Computed values

| compound | symmetry | system | measured | theory | remark | result |
|---|---|---|---|---|---|---|
| GaNaO₂ | #33 | substitutional Mg impurity at the Na site (MgNa), growth conditions giving the lowest defect formation energy | - | r2SCAN with HSE06 band edges | further charges may be stable | defect formation energy at the valence band maximum (q = +1) -3.07 eV; defect formation energy at the valence band maximum (q = 0) 1.46 eV |
| a-Ge₀.₈B₀.₂O₁.₉/GaN heterojunction | - | - | - | r2SCAN with hybrid band edges | a learned potential made the glass; this method failed a lab check: barrier for electrons | band offset CBM(Ge₀.₈B₀.₂O₁.₉) − CBM(GaN) 1.61 eV |
| non-crystalline Cu₅₈Mo₄₂ | - | - | - | r2SCAN | a learned potential made the glass; the alloy has partly unmixed; some cells are partly ordered | Kubo-Greenwood resistivity at 300 K 122 μΩ·cm |
| 78HfO₂–22La₂O₃ glass (mol%) | - | - | - | r2SCAN+rVV10 | a learned potential made the glass | mass density (ρ) 8.17 g cm⁻³ |
| C10H8ClN3 | P-1 | - | a = 3.775, b = 10.059, c = 12.012 Å (single crystal, 100 K, single-crystal X-ray diffraction, on the paper's own axes) | r2SCAN+D3(BJ) | doubtful: two programs disagree under rVV10 | unit-cell edge length a 3.725 Å |
| FeSc₆Te₂ | #189 | - | - | r2SCAN + spin-orbit coupling | - | spin part of the magnetisation 0.12 T |
| Sc8N5 | R-3m | - | - | r2SCAN | - | F_vib(50 K) 62 meV atom⁻¹; F_vib(100 K) 61 meV atom⁻¹; F_vib(200 K) 54 meV atom⁻¹; F_vib(298 K) 39 meV atom⁻¹; F_vib(600 K) -43 meV atom⁻¹; F_vib(1000 K) -209 meV atom⁻¹ |
| Ba6PtAg | Amm2 | on the lattice of Ca6PtAg | - | AM05 | - | DOS within ~0.2 eV of E_F 1.024 states/eV per atom |
| SiTa₂ | #140 | dilute P impurity | - | r2SCAN | it replaces Si | E_sol at the solubility limit 0.43 eV; solute misfit volume -2.0 Å³ per solute atom |
| Sr2ScPt4Sn3 | P-4m2 | - | - | r2SCAN | - | average QTAIM charge of Sr 1.43 e; average QTAIM charge of Sc 1.57 e; average QTAIM charge of Pt -1.41 e; average QTAIM charge of Sn 0.40 e |
| CoMg₅O₆ | #12 | - | - | r2SCAN+U | - | first-order pressure coefficient of the electronic gap -7.0 meV/GPa; calculated ∂E_g/∂(ln V) 1.20 eV; calculated a_V (lowest direct gap) 1.16 eV; logarithmic derivative of the magnetic moment with respect to volume 0.00; hydrostatic bulk modulus 171 GPa |
| Ga₄O₉Sr₃ | #2 | - | - | r2SCAN | - | elastic tensor component C45 2.2 GPa; elastic tensor component C46 0.8 GPa; elastic tensor component C56 9.4 GPa |
| BiO₂Rb | #15 | - | - | r2SCAN | - | constant-volume specific heat capacity at 298 K 0.268 J g⁻¹ K⁻¹ |
| Ga₃Ir₂RhTi₃ | #189 | - | - | r2SCAN | - | number of electrons in occupied 4s states per Ga atom 1.1; occupied Ga 4s band center relative to the Fermi level -7.30 eV; number of electrons in occupied 4p states per Ga atom 2.4; occupied Ga 4p band center relative to the Fermi level -3.46 eV |
| TiCu6Be6 | Immm | - | - | r2SCAN | - | R at λ = 450 nm 51 %; R at λ = 550 nm 62 %; R at λ = 633 nm 66 %; R at λ = 650 nm 66 % |
| Ge₂MnSe₄ | #9 | - | - | r2SCAN | - | largest local moment 4.24 μB; saturation magnetization 0.00 T; lowest energy among non-FM spin configurations, referenced to FM -13 meV per magnetic atom |
| Cl₃Pu | #148 | - | - | r2SCAN+rVV10 | - | distance between the nearest plutonium and chlorine atoms 2.72 Å |
| a-Al₂Ti₂O₇/4H-SiC heterojunction | - | - | - | r2SCAN | a learned potential made the glass | gate dielectric density 3.139 g cm⁻³; insulator ε_∞ 3.646 |
| C₆H₁₂Ga₄O₁₈P₆ | #2 | - | - | r2SCAN + spin-orbit coupling | - | spin splitting ΔE_VB 0.00 meV; k-linear spin-splitting coefficient of the valence band 0.00 eV Å; conduction-band spin splitting 0.00 meV; CB spin-splitting coefficient α 0.00 eV Å |
| C15 CaAl2 | Fd-3m | - | bulk modulus = 47 GPa | AM05 | - | compression modulus 61 GPa |
| calcium titanate-type Al₂MgO₄ | - | ε_[001] = -0.5%, uniaxial | unstrained Al2MgO4 (Fd-3m): volume = 9.87 Å³/atom (diffraction) | PBEsol | - | mean atomic volume 8.6 A^3/atom |
| BiAs3S6 | P21/m | sheet, 1 layer | - | r2SCAN+D3(BJ) | - | energy of cleavage 0.44 J m⁻² |
| stannite CuGaSe₄Zn₂ | #121 | for T = 300 K | - | r2SCAN | - | lattice thermal conductivity 9.4 W/(m·K); κ_L (isotopically pure) 9.6 W/(m·K); polycrystalline lattice thermal conductivity (100 nm grain size) 4.2 W/(m·K); lattice thermal diffusivity α_L 5.3 mm²/s; isochoric volumetric heat capacity 1.76 MJ/(m³ K); heat-capacity-weighted anharmonic phonon linewidth as a percentage of frequency 1.4 |
| NbPd₂Pt | #59 | - | - | r2SCAN | - | unscreened intraband plasma energy 3.63 eV; lowest of the three principal unscreened plasma energies 3.08 eV; energy of the lowest plasmon mode 22.68 eV; solar absorptivity of the opaque material 42 %; T_vis of a 10 nm film 13 %; spectral extent of optical hyperbolicity 0.00 eV |
| CLi₂N₂ | #139 | conduction electrons | - | HSE06 + spin-orbit coupling | - | Seebeck coefficient (1e+18 cm⁻³ doping, 300 K) -475 uV/K; Seebeck coefficient (1e+19 cm⁻³ doping, 300 K) -280 uV/K; Seebeck coefficient (1e+20 cm⁻³ doping, 300 K) -112 uV/K; Seebeck coefficient (1e+21 cm⁻³ doping, 300 K) -35 uV/K |
| Cd₇Li | #225 | - | - | r2SCAN | - | total magnetic moment per atom 0.00 μ_B/atom |
| NbV5Sb2 | P-4m2 | - | - | r2SCAN | metallic, and in good metals electrons carry most of the heat | B/G 2.17; compressional wave velocity 6.10 km s⁻¹; transverse sound velocity 3.26 km s⁻¹; average sound velocity 3.64 km s⁻¹; θ_Debye 435 K; glass limit of κ_lat 1.1 W/(m·K) |
| Sc₂Se₄Zr | #12 | - | - | r2SCAN | - | scandium 3d density of states at the Fermi energy per eV per scandium atom 0.28; zirconium 4d density of states at the Fermi energy per eV per zirconium atom 0.42; selenium 4p density of states at the Fermi energy per eV per selenium atom 0.028 |
| Fe₂NbPt₃ | #123 | - | - | r2SCAN | - | Re ε_r at 633 nm wavelength -6.4; imaginary permittivity ε″ at 633 nm 32 |
| stannite Cu2ZnSiS4 | I-42m | - | Cu2ZnSiS4 (Pmn21): volume = 18.26 Å³/atom (296 K, diffraction) | PET-OMAD-S (machine-learned potential) | - | mean atomic volume 17.5 A^3/atom |
| Na2ZnGe2S6 | Cc | electrons | - | HSE06 + spin-orbit coupling | - | Seebeck coefficient (1e+18 cm⁻³ doping, 900 K) -644 uV/K; Seebeck coefficient (1e+19 cm⁻³ doping, 900 K) -446 uV/K; Seebeck coefficient (1e+20 cm⁻³ doping, 900 K) -250 uV/K; Seebeck coefficient (1e+21 cm⁻³ doping, 900 K) -68 uV/K |
| MnGa2SeS3 | P1 | - | - | HSE06 | - | calculated band gap 3.25 eV |